DFT results

Crystal	Symmetry	Case	Theory	Remark	Result	measured
monoclinic Gd2ZrO5	P21/c	-	r2SCAN meta-GGA	-	decomposition energy (negative if stable) 37 meV atom⁻¹	-
monoclinic Y2W2O7	C2/m	-	r²SCAN+U	-	yttrium phonon band centre 168 cm⁻¹; tungsten phonon band centre 172 cm⁻¹; oxygen phonon band centre 438 cm⁻¹	-
tetragonal LaIr2B2N	I4/mmm	ε_[001] = -0.8%, uniaxial	r2SCAN meta-GGA	without LO-TO splitting	top zone-centre optical mode 1097 cm⁻¹	-
MnPd2Pt8	C2/m	-	r2SCAN meta-GGA	-	modulus of rigidity 72.3 GPa; elastic modulus 197 GPa; Poisson's ratio 0.36; density 18.3 g/cm^3; bulk modulus (K) 237 GPa; universal anisotropy 0.37	-
tetragonal ordered NbW0.5Mo0.5	P4/mmm	-	r2SCAN meta-GGA	-	near-Fermi-level density of states (DOS, window half-width ≈ 0.2 eV) 0.597 states/eV per atom; average Fermi velocity 7.434 10⁵ m/s; Hill shear modulus 77.18 GPa; Young's modulus E in the Hill approximation 208.7 GPa; elastic stiffness constant C11 396.9 GPa; elastic stiffness constant C12 157.4 GPa	-
tetragonal ZnIrSbO6	P42nm	-	r2SCAN meta-GGA	-	11 component of the elastic stiffness tensor in Voigt notation 259 GPa; 12 component of the elastic stiffness tensor in Voigt notation 182 GPa; 13 component of the elastic stiffness tensor in Voigt notation 155 GPa; 33 component of the elastic stiffness tensor in Voigt notation 427 GPa; 44 component of the elastic stiffness tensor in Voigt notation 103 GPa; 66 component of the elastic stiffness tensor in Voigt notation 179 GPa	-
2D heterostructure AlOCl/HfS3	-	-	r²SCAN+rVV10 with HSE06 band edges	this method failed a lab check: barrier for holes	ΔEv (HfS3 relative to AlOCl) 2.34 eV	-
MnFeRuSi	F-43m	-	r2SCAN meta-GGA	-	maximum integrated spin magnetization within an atomic sphere 3.07 μ_B	-
tetragonal Ba2Pd3InGa4	P-4m2	-	r2SCAN meta-GGA	-	unscreened free-carrier plasma energy ħω_p 3.93 eV; smallest eigenvalue of the unscreened plasma frequency tensor 2.65 eV; lowest plasmon frequency 11.47 eV; plasmonic quality factor −ε1/ε2 at 633 nm 0.50; solar absorptivity of the opaque material 35 %; luminous transmittance of a 10 nm thick film 31 %	-
tetragonal EuPt2H6	P4/mmm	-	r2SCAN meta-GGA	-	ρλ along the worst axis 13.0 ×10⁻¹⁶ Ω m²	-
orthorhombic C2H6MnO6S	Fddd	-	r²SCAN+U+rVV10 shifted to the HSE06 gap	-	refractive index n (λ → ∞) 1.61; ion-clamped dielectric constant 2.59; optical constant n at 589 nm 1.62; birefringence in the long-wavelength limit 0.054; birefringence (λ = 589 nm) 0.056; Abbe's number 74	-
chalcopyrite AgGaTe2	-	temperature: 300	r2SCAN meta-GGA	-	lattice contribution to the c-axis thermal conductivity at 300 K from Boltzmann transport theory at the r2SCAN level 1.72 W/m·K	thermal conductivity = 1.94 W/(m K) (polycrystal, 295 K, laser flash)